First-principles data

* monoclinic Mg2Pd2Zn3 (C2/m, #12): r²SCAN ρλ along the worst axis 11.2 ×10⁻¹⁶ Ω m²
* triclinic C16H17NO6 (P-1, #2): r2SCAN + spin-orbit coupling SOC-induced valence-band spin splitting 0.00 meV, valence-band spin-splitting coefficient α 0.00 eV Å, magnitude of the conduction-band spin splitting 0.00 meV, k-linear conduction-band spin-splitting coefficient 0.00 eV Å
* double perovskite Ca3WO6, +2.4% (100) biaxial strain: HSE06 calculated bandgap energy 4.73 eV; vs measured: unstrained Ca3WO6 (P21/c): band gap = 3.6 eV (powder, diffuse reflectance)
* tetragonal PbTiO3(100) deposited on YOF(0001): r2SCAN+rVV10 with HSE06 band edges valence band offset of PbTiO3 with respect to YOF 1.42 eV, conduction band offset of PbTiO3 with respect to YOF -2.38 eV
* hexagonal La3PdAg2In3 (P-62m, #189): r²SCAN closest Pd–In contact distance 2.87 Å, closest Ag–In contact distance 3.01 Å, closest La–Pd contact distance 3.15 Å
* almandine (Fe3Al2Si3O12): BEEF-vdW spin moment per Fe atom 3.49 Bohr magnetons
* tetragonal PtAg2In (I-4m2, #119): AM05 N(E) within ~0.2 eV of E_F 0.328 states/eV per atom, average v_F 10.87 10⁵ m/s
* trigonal CuMnOSe (P-3m1, #164): r2SCAN+rVV10 D_calc 5.73 g/cc, formation energy with respect to competing phases 149 meV per atom, E_coh 4.27 eV per atom, DOS at the Fermi level 0.55 per eV per atom
* tetragonal LaNiPtGa2 (P4/nmm, #129): r²SCAN electronic density of states at the Fermi level N(E_F) 0.57 per eV per atom
* MoSe2(0001) deposited on Ba3As14(011): r2SCAN+rVV10 with HSE06 band edges valence band offset of MoSe2 with respect to Ba3As14 -0.07 eV, conduction band offset of MoSe2 with respect to Ba3As14 -0.43 eV
* tetragonal SrIrSiN (P4/nmm, #129): r²SCAN volume-normalized absorption cross section of a small nanosphere in water (400–700 nm) 18 μm²/μm³, volume-normalized absorption cross section of a small nanosphere in water (700–1350 nm) 7.3 μm²/μm³
* RbUBS4 (P21/m): r²SCAN principal component of the electric field gradient at the rubidium site 3.63 ×10²¹ V/m², Rb-site field-gradient asymmetry parameter 0.31, magnitude of the Rb quadrupole coupling constant 11.7 MHz, highest-frequency Rb NQR line 5.96 MHz, principal component of the electric field gradient at the boron site 0.24 ×10²¹ V/m², B-site field-gradient asymmetry parameter 0.29
* rhombohedral CoI3 (R-3, #148), under 6 GPa: vdW-DF-cx lowest zone-center optical phonon frequency (negative if imaginary) 76.97 cm^-1
* ZrPtGa2 (Cmcm): r²SCAN CIELAB lightness L* 76, redness (a*) 3, CIELAB yellow-blue coordinate b* -3, chroma in the CIE L*a*b* colour space 4
* FePt8Cu2 (C2/m): r²SCAN K_0 239 GPa
* monoclinic Ca3Zn2As4(010) surface (C2/m, #12), film 4.1 angstroms in thickness: r²SCAN γ_surf 0.82 J/m2
* SrIn2Bi2 (P63/mmc): r2SCAN+rVV10 D_calc 6.87 g/cc, formation energy with respect to competing phases -15 meV per atom, E_coh 2.94 eV per atom, DOS at the Fermi level 0.03 per eV per atom
* LiF2H (P63/mmc): TM volume per atom 8.1 Å³ per atom
* monoclinic C30H18F12N6P2RhS6 (C2/m, #12): r2SCAN+rVV10 calculated minimum direct band gap 1.00 eV
* hexagonal La6CoGa2 (P-62m, #189): r²SCAN ρλ along the worst axis 30.4 ×10⁻¹⁶ Ω m²
* hexagonal Sr3IrIn3Ge2 (P-62m, #189): r²SCAN real dielectric function ε_1(633 nm) 3.4, imaginary relative permittivity (2nk) at 633 nm 23
* trigonal BaSrVF6 (P-31c, #163): r2SCAN+U splitting between the top valence band and the next same-spin band 0.00 eV
* Ag2PbAuBr8 (P2/m): r2SCAN+rVV10 band center ε_5d − E_F of occupied Au states -4.59 eV, Br 4p orbital occupancy per atom 5.4, band center ε_4p − E_F of occupied Br states -2.58 eV
* rhombohedral Si3C (R3m, #160), under 5 GPa: HSE06 calculated bandgap energy 0.00 eV